Simulation summary

Y2C (space group R-3m), +3% uniaxial strain along [0001]; GGA-PBE; N(E) within ~0.2 eV of E<sub>F</sub>: 0.909 states/eV per atom; Fermi-surface average of v<sub>F</sub>: 2.322 10⁵ m/s; elastic strain energy: 5.731 meV atom⁻¹; stress along the uniaxial loading direction (positive for tension): 2.591 GPa; orientationally averaged unscreened plasma frequency: 2.530 eV; ħω_p,ab: 2.883 eV
Pt1 Te4 W1 (space group P-6m2, hexagonal), at 4 GPa; r²SCAN; N(E) within ~0.2 eV of E<sub>F</sub>: 0.332 states/eV per atom
C1 Si3 (space group P-4m2, tetragonal); GGA-PBEsol; N(E) within ~0.2 eV of E<sub>F</sub>: 0.152 states/eV per atom; Fermi-surface average of v<sub>F</sub>: 4.035 10⁵ m/s
Mo1 P1 (space group P-6m2, hexagonal), at 2 GPa; vdW-DF-C09; N(E) within ~0.2 eV of E<sub>F</sub>: 0.379 states/eV per atom; Fermi-surface average of v<sub>F</sub>: 6.355 10⁵ m/s
Ti2AlC MAX phase (space group P63/mmc), at 5 GPa; GGA-PBEsol; N(E) within ~0.2 eV of E<sub>F</sub>: 0.335 states/eV per atom
TiNbRu2 (space group P4/mmm); MS2; N(E) within ~0.2 eV of E<sub>F</sub>: 0.668 states/eV per atom; Fermi-surface average of v<sub>F</sub>: 3.440 10⁵ m/s
N2 V1 W1 (space group Imm2, orthorhombic); RPBE; N(E) within ~0.2 eV of E<sub>F</sub>: 0.543 states/eV per atom; Fermi-surface average of v<sub>F</sub>: 3.732 10⁵ m/s
4H hexagonal Ag; SCC-DFTB (tight binding); N(E) within ~0.2 eV of E<sub>F</sub>: 0.345 states/eV per atom; Fermi-surface average of v<sub>F</sub>: 11.38 10⁵ m/s
CsCdI3 (space group Pm-3m); GGA-PBEsol; N(E) within ~0.2 eV of E<sub>F</sub>: 0.346 states/eV per atom; isotropic shear modulus μ (Hill approximation): 10.49 GPa; Young's modulus (Voigt–Reuss–Hill average): 27.31 GPa; C<sub>11</sub>: 41.56 GPa; C<sub>12</sub>: 13.73 GPa; C<sub>44</sub>: 8.67 GPa
Al2 Ru1 (space group Fm-3m, cubic); GGA-PBE; N(E) within ~0.2 eV of E<sub>F</sub>: 0.424 states/eV per atom; Fermi-surface average of v<sub>F</sub>: 7.448 10⁵ m/s
Cu1 P1 Zn1 (space group F-43m, cubic); DFT-LDA; N(E) within ~0.2 eV of E<sub>F</sub>: 0.072 states/eV per atom
TaW2Mo (space group F-43m); GGA-PBE; N(E) within ~0.2 eV of E<sub>F</sub>: 0.415 states/eV per atom; Fermi-surface average of v<sub>F</sub>: 7.598 10⁵ m/s
alpha-Bi<sub>2</sub>Pd; GGA-PBEsol; N(E) within ~0.2 eV of E<sub>F</sub>: 0.365 states/eV per atom
Ca1 Zn5 (space group P6/mmm, hexagonal); GGA-PBEsol; N(E) within ~0.2 eV of E<sub>F</sub>: 0.333 states/eV per atom; orientationally averaged unscreened plasma frequency: 6.193 eV; ħω_p,ab: 5.926 eV; Drude plasma frequency for light polarized along c: 6.694 eV; directionally averaged resistivity–mean free path product: 11.87 10⁻¹⁶ Ω m²; ρλ perpendicular to the c-axis: 12.26 10⁻¹⁶ Ω m²
N1 Ti1 W1 (space group Pmn2<sub>1</sub>, orthorhombic); GGA-PBEsol; N(E) within ~0.2 eV of E<sub>F</sub>: 0.490 states/eV per atom; isotropic shear modulus μ (Hill approximation): 154.7 GPa; Young's modulus (Voigt–Reuss–Hill average): 393.6 GPa; orientationally averaged unscreened plasma frequency: 4.664 eV; directionally averaged resistivity–mean free path product: 10.79 10⁻¹⁶ Ω m²; VRH Poisson's ratio: 0.273
gamma-MoC (space group P-6m2, hexagonal), +0.75% uniaxial strain along [11-20]; GGA-PBE; N(E) within ~0.2 eV of E<sub>F</sub>: 0.216 states/eV per atom; Fermi-surface average of v<sub>F</sub>: 5.568 10⁵ m/s; orientationally averaged unscreened plasma frequency: 4.153 eV; directionally averaged resistivity–mean free path product: 16.63 10⁻¹⁶ Ω m²; elastic strain energy: 0.986 meV atom⁻¹; stress along the uniaxial loading direction (positive for tension): 3.947 GPa
Ge2 Sr1 Zn2 (space group I4/mmm, tetragonal), on the lattice of SrNi2Ge2; GGA-PBEsol; N(E) within ~0.2 eV of E<sub>F</sub>: 0.263 states/eV per atom
Ag1 Mo3 (space group Pm-3n, cubic); DFT-LDA; N(E) within ~0.2 eV of E<sub>F</sub>: 0.759 states/eV per atom
Cu1 Rh3 (space group P-6m2, hexagonal); GGA-PBE; N(E) within ~0.2 eV of E<sub>F</sub>: 1.556 states/eV per atom; Fermi-surface average of v<sub>F</sub>: 2.972 10⁵ m/s
Li (space group Fm-3m, cubic), +3.6% biaxial strain in the (110) plane; DFT-LDA; N(E) within ~0.2 eV of E<sub>F</sub>: 0.496 states/eV per atom; Fermi-surface average of v<sub>F</sub>: 7.976 10⁵ m/s; orientationally averaged unscreened plasma frequency: 6.476 eV; directionally averaged resistivity–mean free path product: 9.860 10⁻¹⁶ Ω m²; average in-plane normal stress (+ tensile, − compressive): 1.059 GPa; vs expt.: unstrained Li (Im-3m): plasma energy = 6.4 eV (by fitting optical data)
Cu3 P1 (space group P6<sub>3</sub>/mmc, hexagonal); PBE+D3; N(E) within ~0.2 eV of E<sub>F</sub>: 0.075 states/eV per atom
Mo2 Nb1 Ta1 (space group P2/m, monoclinic); optB86b-vdW; N(E) within ~0.2 eV of E<sub>F</sub>: 0.660 states/eV per atom; Fermi-surface average of v<sub>F</sub>: 6.077 10⁵ m/s
Cu2 Ge2 Sr1(100) slab (space group I4/mmm, tetragonal), 6.3 Å film; GGA-PBEsol (remark: doubtful); N(E) within ~0.2 eV of E<sub>F</sub>: 0.528 states/eV per atom
hexagonal PdTe, +1.5% biaxial strain in the (0001) plane, other dimensions held; GGA-PBE; N(E) within ~0.2 eV of E<sub>F</sub>: 0.507 states/eV per atom; Fermi-surface average of v<sub>F</sub>: 5.917 10⁵ m/s
hexagonal MgB<sub>2</sub>, at 10 GPa; r²SCAN; N(E) within ~0.2 eV of E<sub>F</sub>: 0.211 states/eV per atom; Fermi-surface average of v<sub>F</sub>: 8.887 10⁵ m/s; orientationally averaged unscreened plasma frequency: 7.329 eV; ħω_p,ab: 7.447 eV; Drude plasma frequency for light polarized along c: 7.087 eV; directionally averaged resistivity–mean free path product: 8.871 10⁻¹⁶ Ω m²; vs expt.: MgB2 (P6/mmm): plasma energy = 6.3 eV (roughly, along c, from the spectral weight below 1.7 eV, at room temperature, by ellipsometry and reflectivity, on a single crystal); MgB2 (P6/mmm) at ambient pressure: plasma energy = 6.3 eV (in the basal plane, 295 K, ellipsometry and reflectivity)
Co1 I2, 2D slab, two layers, parallel, I over a deeper I; rev-vdW-DF2; N(E) within ~0.2 eV of E<sub>F</sub>: 0.873 states/eV per atom; spin polarization P close to the Fermi level: 98.32 %; highest spin magnetic moment among all atomic sites: 0.899 Bohr magnetons
Li1 Ni2 Si1 (space group Fm-3m, cubic), on the lattice of LiCu2Si; DFT-LDA; N(E) within ~0.2 eV of E<sub>F</sub>: 0.601 states/eV per atom; Fermi-surface average of v<sub>F</sub>: 5.080 10⁵ m/s; highest spin magnetic moment among all atomic sites: 0.000 Bohr magnetons
delta-Al<sub>3</sub>Ni<sub>2</sub> (space group P-3m1, trigonal); GGA-PBEsol; N(E) within ~0.2 eV of E<sub>F</sub>: 0.260 states/eV per atom; orientationally averaged unscreened plasma frequency: 5.402 eV; ħω_p,ab: 5.777 eV; Drude plasma frequency for light polarized along c: 4.559 eV; directionally averaged resistivity–mean free path product: 13.28 10⁻¹⁶ Ω m²; ρλ perpendicular to the c-axis: 11.67 10⁻¹⁶ Ω m²
Cu2 La1 Si2 (space group I4/mmm, tetragonal); r²SCAN; N(E) within ~0.2 eV of E<sub>F</sub>: 0.270 states/eV per atom; orientationally averaged unscreened plasma frequency: 4.917 eV; ħω_p,ab: 4.928 eV; Drude plasma frequency for light polarized along c: 4.896 eV; directionally averaged resistivity–mean free path product: 16.04 10⁻¹⁶ Ω m²; ρλ perpendicular to the c-axis: 16.71 10⁻¹⁶ Ω m²
C1 N2 Nb1 Ti2 (space group I4/mmm, tetragonal), on the lattice of Ti2HfCN2; r²SCAN; N(E) within ~0.2 eV of E<sub>F</sub>: 0.366 states/eV per atom; orientationally averaged unscreened plasma frequency: 6.261 eV; ħω_p,ab: 7.047 eV; Drude plasma frequency for light polarized along c: 4.276 eV; directionally averaged resistivity–mean free path product: 8.480 10⁻¹⁶ Ω m²; ρλ perpendicular to the c-axis: 6.805 10⁻¹⁶ Ω m²
Li2PtGa (space group F-43m); optB88-vdW; N(E) within ~0.2 eV of E<sub>F</sub>: 0.346 states/eV per atom; Fermi-surface average of v<sub>F</sub>: 8.479 10⁵ m/s
Co1 Ru1 Si1 (space group F-43m, cubic); GGA-PBEsol; N(E) within ~0.2 eV of E<sub>F</sub>: 0.932 states/eV per atom; Fermi-surface average of v<sub>F</sub>: 2.340 10⁵ m/s; spin polarization P close to the Fermi level: -1.47 %; isotropic shear modulus μ (Hill approximation): 42.67 GPa; Young's modulus (Voigt–Reuss–Hill average): 120.3 GPa; C<sub>11</sub>: 280.2 GPa